{"compound": "orthorhombic MoNb6Ta", "space_group": "Cmmm", "method": "r²SCAN", "states at the Fermi level [per eV per atom]": 1.17}
{"compound": "CaWO4 (112)/Ta2O5 (111) heterojunction", "method": "r2SCAN+rVV10 with HSE06 band edges", "valence offset (film less substrate) [eV]": -1.09, "conduction offset (film less substrate) [eV]": -0.195}
{"compound": "triclinic Cr2O8Sr3Y", "space_group": "P1", "method": "r2SCAN+U", "elastic constant (C11) [GPa]": 235, "elastic constant (C12) [GPa]": 81.2, "elastic constant (C13) [GPa]": 94.2, "elastic constant (C22) [GPa]": 231, "elastic constant (C23) [GPa]": 87.2, "elastic constant (C33) [GPa]": 273}
{"compound": "triclinic SbScSe2Te", "space_group": "P1", "system": "neutral vacancy on the scandium sublattice (next to 3 Se and 3 Te), cell size N_atoms = 30", "method": "HSE06+D3(BJ)", "calculated widest gap near the Fermi level [eV]": 0.673, "calculated gap between filled and empty levels [eV]": 0.000}
{"compound": "cubic O6Sc3Y", "space_group": "Ia-3", "method": "GW (G0W0@r2SCAN)", "calculated band gap [eV]": 6.25}
{"compound": "Na4Ho3TmSe8", "space_group": "R-3m", "method": "HSE", "remark": "4f levels left out", "calculated band gap [eV]": 2.64}
{"compound": "non-crystalline Bi2O3-Nb2O5 (41 mol% Nb2O5, balance Bi2O3)", "method": "r2SCAN with HSE06's shift", "remark": "a learned potential made the glass", "calculated Tauc gap [eV]": 3.833, "refractive index at 633 nm": 2.259}
{"compound": "trigonal Pt3SSe5", "space_group": "P31m", "system": "+0.5% uniaxial deformation along [11-20]", "method": "r2SCAN+D3(BJ)", "mean transverse strain [%]": -0.274}
{"compound": "Fe7Ge4", "space_group": "Cmcm", "method": "PBEsol+DMFT at 600 K with a fixed double counting, paramagnetic", "paramagnet's gap by DMFT [eV]": 0.0, "largest instantaneous local moment along one axis by DMFT [μB]": 2.64, "paramagnet's largest lasting local moment along one axis by DMFT [μB]": 2.39}
{"compound": "tetragonal Cu2InSm2", "space_group": "P4/mbm", "method": "r²SCAN", "resistivity times mean free path along worst axis [×10⁻¹⁶ Ω m²]": 19.3}
{"compound": "beta-B3Ba3O9Y", "system": "temp. 300 K", "method": "r²SCAN", "frequency below which heat is carried (50%) [cm-1]": 46, "frequency below which heat is carried (90%) [cm-1]": 122}
{"compound": "SrCuAlSe3", "space_group": "P21/m", "method": "r²SCAN", "quadrupole coupling size (Cu) [MHz]": 7.00, "highest NQR line (Cu) [MHz]": 3.61, "field gradient Vzz (Al) [×10²¹ V/m²]": -1.50, "field gradient's asymmetry (Al)": 0.24, "quadrupole coupling size (Al) [MHz]": 5.33, "highest NQR line (Al) [MHz]": 1.58}
{"compound": "TiAu", "space_group": "P4/mmm", "method": "r²SCAN", "volume [Å³/atom]": 16.9, "lab value": "TiAu (Pm-3m): volume 17.23 Å³/atom (diffraction)"}
{"compound": "trigonal CaN2Zn2", "space_group": "P-3m1", "method": "r²SCAN", "remark": "without LO-TO splitting", "top optical phonon [cm-1]": 463}
{"compound": "monoclinic Li2Se3Sn", "space_group": "Cc", "method": "r2SCAN+rVV10", "calculated least direct gap [eV]": 1.69, "calculated band gap with spin-orbit coupling [eV]": 1.62}
{"compound": "tetragonal Be4KP3", "space_group": "P4/mmm", "method": "r²SCAN", "volume [Å³/atom]": 15.7}
{"compound": "cubic ZIS", "space_group": "Fd-3m", "system": "substitutional nickel impurity at the zinc site", "method": "r2SCAN with HSE06 band edges", "unpaired electrons (charge +3)": 1, "unpaired electrons (charge +1)": 3, "unpaired electrons (charge 0)": 2, "unpaired electrons (charge -1)": 1}
{"compound": "rhombohedral AuBa2BrO2", "space_group": "R-3m", "method": "GGA-PBEsol", "lowest optical phonon at the zone centre (negative if imaginary) [cm⁻¹]": 42.06, "mean electronic relative permittivity": 3.930, "mean lattice thermal conductivity at 300 K [W/(m K)]": 2.576, "lattice thermal conductivity across the c axis at 300 K [W/(m K)]": 2.754, "lattice thermal conductivity along the c axis at 300 K [W/(m K)]": 2.221, "mean lattice thermal conductivity at 300 K with a single isotope of each element [W/(m K)]": 2.585}
{"compound": "monoclinic Ag2AsBa8", "space_group": "Cm", "method": "r²SCAN", "resistivity times mean free path along worst axis [×10⁻¹⁶ Ω m²]": 110, "spin polarisation of current [%]": 6}
{"compound": "rhombohedral F3O3Te2", "space_group": "R-3", "method": "r2SCAN+rVV10", "nearest neighbours (Te–F) [Å]": 1.86, "nearest neighbours (Te–O) [Å]": 1.89}
{"compound": "orthorhombic Cu5NiZn2", "space_group": "Pbam", "method": "r²SCAN", "absorption of a small sphere in water (400 to 700 nm) [μm²/μm³]": 22, "absorption of a small sphere in water (700 to 1350 nm) [μm²/μm³]": 3.3}
{"compound": "GaGeTe", "space_group": "R-3m", "system": "Te vacancy", "method": "DD-RSH-CAM", "transition level above valence band (0/-1) [eV]": 0.65, "transition level below conduction band (0/-1) [eV]": 0.34, "transition level above valence band (-1/-2) [eV]": 0.68, "transition level below conduction band (-1/-2) [eV]": 0.31}
{"compound": "monoclinic Ag2BaS2Se2Sn", "space_group": "C2", "method": "r2SCAN+rVV10 shifted to the HSE06 gap", "refractive index at long wavelengths": 2.56, "electronic permittivity": 6.53, "refractive index at 589 nm": 2.81, "birefringence at long wavelengths": 0.179, "birefringence at 589 nm": 0.276, "onset of direct absorption at 1 per μm [eV]": 2.38}
{"compound": "tetragonal CuSeTl", "space_group": "P4/nmm", "system": "neutral fluorine interstitial defect, cell size N_atoms = 24", "method": "HSE", "calculated widest gap near the Fermi level [eV]": 0.701, "calculated gap between filled and empty levels [eV]": 0.000, "lab value": "CuSeTl (P4/nmm): band gap 0.56 eV (polycrystal, doped, Arrhenius fit of Hall carrier density)"}
{"compound": "cubic CuGa4InO8", "space_group": "F-43m", "system": "neutral indium on the gallium site, 28-atom supercell, elemental reference states", "method": "GGA-PBEsol", "defect formation energy [eV]": 1.22}
{"compound": "monoclinic As3Ge2Hg2P", "space_group": "C2", "method": "r2SCAN+rVV10", "states at Fermi level with spin-orbit coupling [per eV per atom]": 0.002}
{"compound": "tetragonal P5Rh6Sr2", "space_group": "I4/mmm", "method": "r²SCAN", "remark": "metallic, and in good metals electrons carry most of the heat", "electronic thermal conductivity by Wiedemann Franz at 300 K [W/(m K)]": 22, "bulk over shear modulus": 2.13, "longitudinal sound speed [km/s]": 5.04, "transverse sound speed [km/s]": 2.71, "mean sound speed [km/s]": 3.02, "Debye temperature [K]": 347, "minimum lattice thermal conductivity [W/(m K)]": 0.87}
{"compound": "cubic CoInZnZr", "space_group": "F-43m", "method": "r²SCAN", "elastic constant (C11) [GPa]": 149, "elastic constant (C12) [GPa]": 95.1, "elastic constant (C44) [GPa]": 73.2}
{"compound": "parascandolaite (potassium magnesium trifluoride)", "system": "potassium on the magnesium site", "method": "r2SCAN with HSE06 band edges", "remark": "further charges may be stable", "unpaired electrons (charge 0)": 1, "unpaired electrons (charge -1)": 0.00}
{"compound": "trigonal BaGa2Pd2Sr", "space_group": "P-3m1", "method": "LDA+SOC", "density of states within about 0.2 eV of the Fermi level [states/eV per atom]": 0.651}
{"compound": "BeZn2Te3", "space_group": "P3m1", "system": "at 0.5 GPa", "method": "GGA-PBEsol", "lowest optical phonon at the zone centre (negative if imaginary) [cm⁻¹]": 36.60}
{"compound": "orthorhombic O3VZn", "space_group": "Cmcm", "method": "PET-OMat-S (machine-learned potential)", "remark": "without LO-TO splitting", "top optical phonon [cm-1]": 936}